* wurtzite BeO, Be vacancy defect adjacent to an O vacancy defect (Vac_{Be}–Vac_{O}): HSE06 hybrid DFT (remark: v_Be–v_O(-4) is lower with its parts further apart; v_Be–v_O(-4) may not be converged) (2−/4−) CTL above the VBM 9.49 eV, (2−/4−) CTL below the CBM 0.08 eV
* Ni(UO2)2(AsO4)2·12H2O in P-1: r2SCAN+U+rVV10 VB1–VB2 splitting in the spin channel of the VBM 0.17 eV, energy separation between the spin-up and spin-down valence-band maxima 0.22 eV
* Ti3CN2 in Cm: r2SCAN meta-GGA average distance from the Ti site to its 6 nearest neighbors 2.164 Å
* YTaN2 in Pnma: r2SCAN meta-GGA elastic shear modulus 155 GPa, Young modulus 380 GPa, Poisson's ratio (μ) 0.23, D_calc 9.86 g/cm3, bulk modulus −V(∂P/∂V) 229 GPa, universal elastic anisotropy (A_U) 0.05
* Ca8N4S in F-43m: r2SCAN meta-GGA (remark: signs depend on the cell's orientation) e14 -0.47 C/m²
* chalcopyrite AgGaSe2 in I-42d: HSE06+D3 calculated E_g^dir 1.52 eV; vs lab value: band gap 1.83 eV
* AgIn(CO3)2 in R-3, (0001) slab, alternative slab cut: r2SCAN+rVV10 (remark: may be polar) E_surf 1.0 J/m^2
* Hg0.125Zn0.875S0.5Te0.5/ZnS1−xTex (x = 0.3125) heterojunction on a (001) ZnSe substrate: HSE06 + spin-orbit coupling calculated E_g(first layer) 1.703 eV
* B19 MoRh: r2SCAN meta-GGA vibrational free energy F_vib at T = 50 K 32 meV per atom, vibrational free energy F_vib at T = 100 K 30 meV per atom, vibrational free energy F_vib at T = 200 K 14 meV per atom, vibrational free energy F_vib at T = 298 K -13 meV per atom, vibrational free energy F_vib at T = 600 K -138 meV per atom, vibrational free energy F_vib at T = 1000 K -364 meV per atom
* Sr2PdAl7 in P-4m2: r2SCAN meta-GGA reflectivity (450 nm) 59 %, reflectivity (550 nm) 59 %, reflectivity (633 nm) 59 %, reflectivity (650 nm) 59 %
* TiPtAl in P-62m: r2SCAN meta-GGA CIE 1976 lightness 80, CIE 1976 a* coordinate -1, CIELAB b* (+ yellow, − blue) 1, C* 1
* AgZn6Ga in R-3: r2SCAN meta-GGA average net Bader charge per Ag atom -0.36 e, average net Bader charge per Zn atom 0.08 e, average net Bader charge per Ga atom -0.14 e
* NaAgNpBr6 in P-31c: r2SCAN+rVV10 cohesive energy of the solid 3.39 eV per atom, D_calc 5.15 g/cm3
* VTa2SiC4 in R3m: SevenNet-l3i5 (machine-learned potential) mean atomic volume 10 Å³ per atom
* Hg2SnSiP4 in I-4: r2SCANh calculated E_g^dir 1.29 eV, calculated E_g^SOC 1.28 eV, D_calc 6.05 g/cm3, decomposition energy (negative if stable) 8 meV per atom
* GdTa3O9 in P2_1/m: r2SCAN meta-GGA ΔE_hull 0.0 meV per atom, cohesive energy of the solid 7.41 eV per atom, D_calc 8.58 g/cm3, E_form (SOC) -3.290 eV per atom
* ferroelectric LiNbO3 in R3c, P on Nb's site: r2SCAN with HSE06 band edges (remark: further charges may be stable) (4+/2+) CTL above the VBM 1.34 eV, (4+/2+) CTL below the CBM 3.70 eV, (2+/0) CTL above the VBM 1.76 eV, (2+/0) CTL below the CBM 3.27 eV
* V5Pd2 in I4/mmm, on the lattice of Ta5Pd2: mBEEF DOS near E_F (about ±0.2 eV) 1.274 states/eV per atom
* Li2CdI4 in I-4: r2SCAN+rVV10 first moment of the normalized lithium partial phonon density of states 282 cm⁻¹, first moment of the normalized cadmium partial phonon density of states 95 cm⁻¹, first moment of the normalized iodine partial phonon density of states 68 cm⁻¹
* FeCo in Fd-3m: r2SCAN meta-GGA D_calc 8.40 g/cm3, decomposition energy (negative if stable) 120 meV per atom, cohesive energy of the solid 4.79 eV per atom, Fermi-level density of states 0.64 per eV per atom; vs lab value: FeCo (phase not stated): density 8.3 g/cm³ (Permendur, nominal 50% Co)
* GdAl2 in Fd-3m: r2SCAN meta-GGA formation energy per atom -0.6 eV per atom
* NbPd4Cu in C2/m: r2SCAN meta-GGA nearest-neighbour Nb–Pd distance 2.66 Å, nearest-neighbour Pd–Cu distance 2.67 Å
* TaOIBrCl in C2/m: HSE06 hybrid DFT calculated electronic band gap 2.3 eV
* Ca2Zn2I in P6_3/mmc: r2SCAN+rVV10 3d orbital population per Zn atom (occupied states) 10, occupied Zn 3d band center relative to the Fermi level -7.26 eV, 5p orbital population per I atom (occupied states) 5.7, occupied I 5p band center relative to the Fermi level -5.00 eV
* BiCuO2 in P2_1/m, Cu antisite on the Bi site (Cu_{Bi}): r2SCAN+rVV10 with HSE06 band edges (remark: further charges may be stable) E_rel (e⁻ capture at q = 0) 0.32 eV, mean phonon energy ħω for electron capture at q = 0 53 meV, Huang–Rhys factor (lower bound) for electron capture in the 0 charge state 6.1
* Ir2Al3 in P6_3/mmc, P = 6 GPa: r2SCAN meta-GGA DOS near E_F (about ±0.2 eV) 0.308 states/eV per atom
* chalcopyrite AgGaS2 in I-42d, Ag vacancy: r2SCAN with HSE06 band edges (0/1−) CTL above the VBM 0.11 eV, (0/1−) CTL below the CBM 2.14 eV
* Ta6Nb2Au in C2/m: r2SCAN meta-GGA bulk modulus B_0 198 GPa
* bixbyite Y2O3, F dopant on an O site adjacent to a Ge dopant on an Y site (F_{O}–Ge_{Y}): HSE06 hybrid DFT (remark: some electrons of F_O–Ge_Y(-4) may be the host's own; the host may rearrange around F_O–Ge_Y(-4)) metastable (3−/4−) CTL above the VBM 5.42 eV, metastable (3−/4−) CTL below the CBM 0.24 eV
* half-Heusler VFeSb, uniaxial [001] strain of +1.5%, laterally clamped: GW (G₀W₀@PBEsol) calculated direct band gap 0.908 eV
* Ce2Zn5Sn in Cmcm: r2SCAN meta-GGA formation energy per atom -0.5 eV per atom
* TlMn2OsO8 in Cmmm: r2SCAN+U density of states at the Fermi level with spin-orbit coupling 0.26 per eV per atom